Calculated properties

tetragonal LaY$_2$Cd (space group P4/mmm) | PET-MAD-S 1.6 (machine-learned potential) | shear modulus (Hill average): 20.54 GPa | Young's modulus (Hill average): 53.00 GPa | elastic constant C11: 62.78 GPa | elastic constant C12: 33.68 GPa | elastic constant C13: 33.86 GPa | elastic constant C33: 51.99 GPa
ZrGaCd2 (space group I4/mmm) | PET-OMAD-S (machine-learned potential) | shear modulus (Hill average): 17.71 GPa | Young's modulus (Hill average): 49.77 GPa | elastic constant C11: 114.4 GPa | elastic constant C12: 113.3 GPa | elastic constant C13: 61.02 GPa | elastic constant C33: 105.3 GPa
cubic Co$_5$Se$_8$ (space group F$\bar{4}$3m) | SevenNet-l3i5 (machine-learned potential) | shear modulus (Hill average): 15.75 GPa | Young's modulus (Hill average): 42.87 GPa | elastic constant C11: 76.78 GPa | elastic constant C12: 38.80 GPa | elastic constant C44: 13.89 GPa | Poisson's ratio (Hill average): 0.361
ScPt2Cd (space group P4/mmm) | PET-MAD-S 1.6 (machine-learned potential) | shear modulus (Hill average): 45.21 GPa | Young's modulus (Hill average): 122.3 GPa | elastic constant C11: 187.7 GPa | elastic constant C12: 93.30 GPa | elastic constant C13: 125.6 GPa | elastic constant C33: 191.9 GPa
orthorhombic ordered PbS$_{0.6}$Se$_{0.4}$ (space group Immm) | MACE-MPA-0 (machine-learned potential) | shear modulus (Hill average): 23.19 GPa | Young's modulus (Hill average): 59.79 GPa | Poisson's ratio (Hill average): 0.289 | longitudinal speed of sound in a polycrystal: 3.222 km/s | transverse speed of sound in a polycrystal: 1.756 km/s | elastic Debye temperature: 190.9 K
Ba2Cu2In (space group Immm) | PET-OMat-S (machine-learned potential) (remark: doubtful: it relaxed to a cell whose proportions differ from the given one's by over 8%) | shear modulus (Hill average): 11.86 GPa | Young's modulus (Hill average): 31.02 GPa | Poisson's ratio (Hill average): 0.307 | longitudinal speed of sound in a polycrystal: 2.696 km/s | transverse speed of sound in a polycrystal: 1.422 km/s | elastic Debye temperature: 153.6 K
Ce4PdPtN4 (space group Cmmm) | PET-OMat-S (machine-learned potential) | shear modulus (Hill average): 66.17 GPa | Young's modulus (Hill average): 170.4 GPa | Poisson's ratio (Hill average): 0.288 | longitudinal speed of sound in a polycrystal: 4.866 km/s | transverse speed of sound in a polycrystal: 2.656 km/s | elastic Debye temperature: 348.2 K
cubic Ba$_2$Ge (space group Fm$\bar{3}$m) | PET-OMAD-S (machine-learned potential) | shear modulus (Hill average): 13.51 GPa | Young's modulus (Hill average): 33.63 GPa | elastic constant C11: 52.22 GPa | elastic constant C12: 6.74 GPa | elastic constant C44: 9.41 GPa | highest zone-centre vibration of the computed cell: 114.9 cm⁻¹
tetragonal BaMgZn$_5$P$_2$ (space group P4/mmm) | MACE-MPA-0 (machine-learned potential) | shear modulus (Hill average): 21.86 GPa | Young's modulus (Hill average): 57.56 GPa | elastic constant C11: 97.47 GPa | elastic constant C12: 37.46 GPa | elastic constant C13: 28.23 GPa | elastic constant C33: 89.53 GPa
orthorhombic Zn$_6$SSe$_2$Te$_3$ (space group Aem2) | PET-MAD-S 1.6+D3(BJ) (machine-learned potential) | shear modulus (Hill average): 27.14 GPa | Young's modulus (Hill average): 70.28 GPa | highest zone-centre vibration of the computed cell: 290.1 cm⁻¹ | energy relative to the Pmm2 order: -0.880 meV/atom | Poisson's ratio (Hill average): 0.295 | longitudinal speed of sound in a polycrystal: 4.136 km/s
hexagonal Ta$_4$Ni$_3$ (space group P6/mmm) | SevenNet-l3i5 (machine-learned potential) | shear modulus (Hill average): 64.40 GPa | Young's modulus (Hill average): 176.5 GPa | elastic constant C11: 325.5 GPa | elastic constant C12: 167.5 GPa | elastic constant C13: 170.4 GPa | elastic constant C33: 384.5 GPa
rhombohedral Cs$_2$Rb$_2$BeP$_2$ (space group R$\bar{3}$m) | PET-OMAD-S (machine-learned potential) | shear modulus (Hill average): 4.33 GPa | Young's modulus (Hill average): 11.89 GPa | elastic constant C11: 23.94 GPa | elastic constant C12: 11.92 GPa | elastic constant C13: 8.10 GPa | elastic constant C33: 35.54 GPa
Al3GaS2Se4 (space group Cm) | MACE-MPA-0 (machine-learned potential) | shear modulus (Hill average): 9.28 GPa | Young's modulus (Hill average): 24.88 GPa | highest zone-centre vibration of the computed cell: 453.7 cm⁻¹ | energy of mixing from Ga2SSe2 and Al2SSe2 in the I41md structure: 1.562 meV/atom | Poisson's ratio (Hill average): 0.340 | longitudinal speed of sound in a polycrystal: 3.496 km/s
CoWAs2 (space group P63/mmc) | MACE-MPA-0 (machine-learned potential) | shear modulus (Hill average): 71.78 GPa | Young's modulus (Hill average): 188.7 GPa | elastic constant C11: 211.1 GPa | elastic constant C12: 111.0 GPa | elastic constant C13: 159.3 GPa | elastic constant C33: 319.0 GPa
rhombohedral CaBi$_2$ZrO$_6$ (space group R$\bar{3}$) | r²SCAN | shear modulus (Hill average): 49.68 GPa | Young's modulus (Hill average): 124.3 GPa | elastic constant C11: 166.2 GPa | elastic constant C12: 72.40 GPa | elastic constant C13: 36.78 GPa
wurtzite mercury(II) selenide (space group P6$_3$mc) | GGA-PBEsol | shear modulus (Hill average): 13.86 GPa | Young's modulus (Hill average): 38.28 GPa | elastic constant C11: 74.09 GPa | elastic constant C12: 48.51 GPa | elastic constant C13: 38.27 GPa | elastic constant C33: 82.44 GPa [experiment: HgSe (F-43m): shear modulus = 14.8 GPa (isotropic average of measured elastic constants)]
cubic W$_4$NiGaS$_8$ (space group F$\bar{4}$3m) | r²SCAN | shear modulus (Hill average): 44.06 GPa | Young's modulus (Hill average): 119.7 GPa | elastic constant C11: 187.6 GPa | elastic constant C12: 116.7 GPa | elastic constant C44: 50.97 GPa | Poisson's ratio (Hill average): 0.358
rhombohedral ordered Hg$_{0.2}$Zn$_{0.8}$S$_{0.8}$Se$_{0.2}$ (space group R3m) | PET-OMAD-S (machine-learned potential) | shear modulus (Hill average): 24.89 GPa | Young's modulus (Hill average): 66.53 GPa | elastic constant C11: 102.0 GPa | elastic constant C12: 50.45 GPa | elastic constant C13: 43.64 GPa | elastic constant C33: 134.1 GPa
orthorhombic SiS2 (space group Ibam) | r²SCAN+D3(BJ) | shear modulus (Hill average): 8.23 GPa | Young's modulus (Hill average): 21.31 GPa | Poisson's ratio (Hill average): 0.296
monoclinic Ti$_2$Cr$_2$C$_3$ (space group C2/m) | SevenNet-l3i5 (machine-learned potential) | shear modulus (Hill average): 87.10 GPa | Young's modulus (Hill average): 225.6 GPa | Poisson's ratio (Hill average): 0.295 | longitudinal speed of sound in a polycrystal: 7.490 km/s | transverse speed of sound in a polycrystal: 4.040 km/s | elastic Debye temperature: 613.5 K
tetragonal Ta$_4$FeCu$_3$ (space group P4/mmm), at the lattice parameters of Zr$_4$FeCu$_3$ | SevenNet-0 (machine-learned potential) (remark: doubtful: it relaxed to a cell whose proportions differ from the given one's by over 8%) | shear modulus (Hill average): 25.68 GPa | Young's modulus (Hill average): 71.92 GPa | elastic constant C11: 147.1 GPa | elastic constant C12: 134.8 GPa | elastic constant C13: 110.2 GPa | elastic constant C33: 117.2 GPa
MgNb2O6 (space group P-31m) | SevenNet-l3i5 (machine-learned potential) | shear modulus (Hill average): 55.19 GPa | Young's modulus (Hill average): 142.8 GPa | elastic constant C11: 258.8 GPa | elastic constant C12: 124.5 GPa | elastic constant C13: 56.49 GPa | elastic constant C33: 134.0 GPa
orthorhombic MgVO$_3$ (space group Cmcm) | PET-OMat-S+D3(BJ) (machine-learned potential) | shear modulus (Hill average): 31.68 GPa | Young's modulus (Hill average): 86.93 GPa | Poisson's ratio (Hill average): 0.372 | longitudinal speed of sound in a polycrystal: 7.353 km/s | transverse speed of sound in a polycrystal: 3.321 km/s | elastic Debye temperature: 459.9 K
cubic TaRhCu$_4$ (space group F$\bar{4}$3m) | PET-OMat-S (machine-learned potential) | shear modulus (Hill average): 75.34 GPa | Young's modulus (Hill average): 198.9 GPa | elastic constant C11: 303.6 GPa | elastic constant C12: 124.2 GPa | elastic constant C44: 67.02 GPa | Poisson's ratio (Hill average): 0.320
Ru4Rh2NiAl7 (space group C2/m) | PET-OMat-S (machine-learned potential) | shear modulus (Hill average): 112.4 GPa | Young's modulus (Hill average): 281.6 GPa | Poisson's ratio (Hill average): 0.253 | longitudinal speed of sound in a polycrystal: 6.661 km/s | transverse speed of sound in a polycrystal: 3.832 km/s | elastic Debye temperature: 534.9 K
monoclinic Ga$_2$AlAsSeS$_2$ (space group Cm) | PBE0-1/3 | shear modulus (Hill average): 28.93 GPa | Young's modulus (Hill average): 72.04 GPa | highest zone-centre vibration of the computed cell: 443.9 cm⁻¹ | energy of mixing from Ga2AlAsSe3 and Ga2AlAsS3 in the Cm structure: 11.80 meV/atom | Poisson's ratio (Hill average): 0.245 | longitudinal speed of sound in a polycrystal: 4.644 km/s
Hf4AuC2As (space group P-6m2) | PET-OMat-S (machine-learned potential) | shear modulus (Hill average): 78.01 GPa | Young's modulus (Hill average): 201.8 GPa | elastic constant C11: 255.0 GPa | elastic constant C12: 98.17 GPa | elastic constant C13: 121.8 GPa | elastic constant C33: 279.0 GPa
Cd2Hg3ZnS6 (space group Cm) | MACE-MPA-0+D3(BJ) (machine-learned potential) | shear modulus (Hill average): 13.64 GPa | Young's modulus (Hill average): 37.93 GPa | Poisson's ratio (Hill average): 0.390 | longitudinal speed of sound in a polycrystal: 3.524 km/s | transverse speed of sound in a polycrystal: 1.494 km/s | elastic Debye temperature: 173.0 K
cubic ordered Zn$_2$Sn$_{0.5}$Si$_{0.5}$O$_4$ (space group F$\bar{4}$3m) | rigid-ion Morse (force field) | shear modulus (Hill average): 51.73 GPa | Young's modulus (Hill average): 139.6 GPa | elastic constant C11: 188.8 GPa | elastic constant C12: 136.9 GPa | elastic constant C44: 81.92 GPa | Poisson's ratio (Hill average): 0.349
tetragonal MnInAl$_2$ (space group I4/mmm) | MACE-MPA-0 (machine-learned potential) | shear modulus (Hill average): 22.07 GPa | Young's modulus (Hill average): 59.63 GPa | elastic constant C11: 100.6 GPa | elastic constant C12: 73.46 GPa | elastic constant C13: 32.34 GPa | elastic constant C33: 123.8 GPa
tetragonal KScTe$_4$ (space group P4/nbm) | HSE | shear modulus (Hill average): 18.38 GPa | Young's modulus (Hill average): 46.09 GPa | elastic constant C11: 70.71 GPa | elastic constant C12: 49.13 GPa | elastic constant C13: 8.88 GPa | elastic constant C33: 38.24 GPa
cubic Sc$_2$GeS$_4$ (space group Fd$\bar{3}$m), at the lattice parameters of Sc$_2$GeSe$_4$ | r²SCAN | shear modulus (Hill average): 6.89 GPa | Young's modulus (Hill average): 19.48 GPa | elastic constant C11: 61.00 GPa | elastic constant C12: 26.23 GPa | elastic constant C44: 3.28 GPa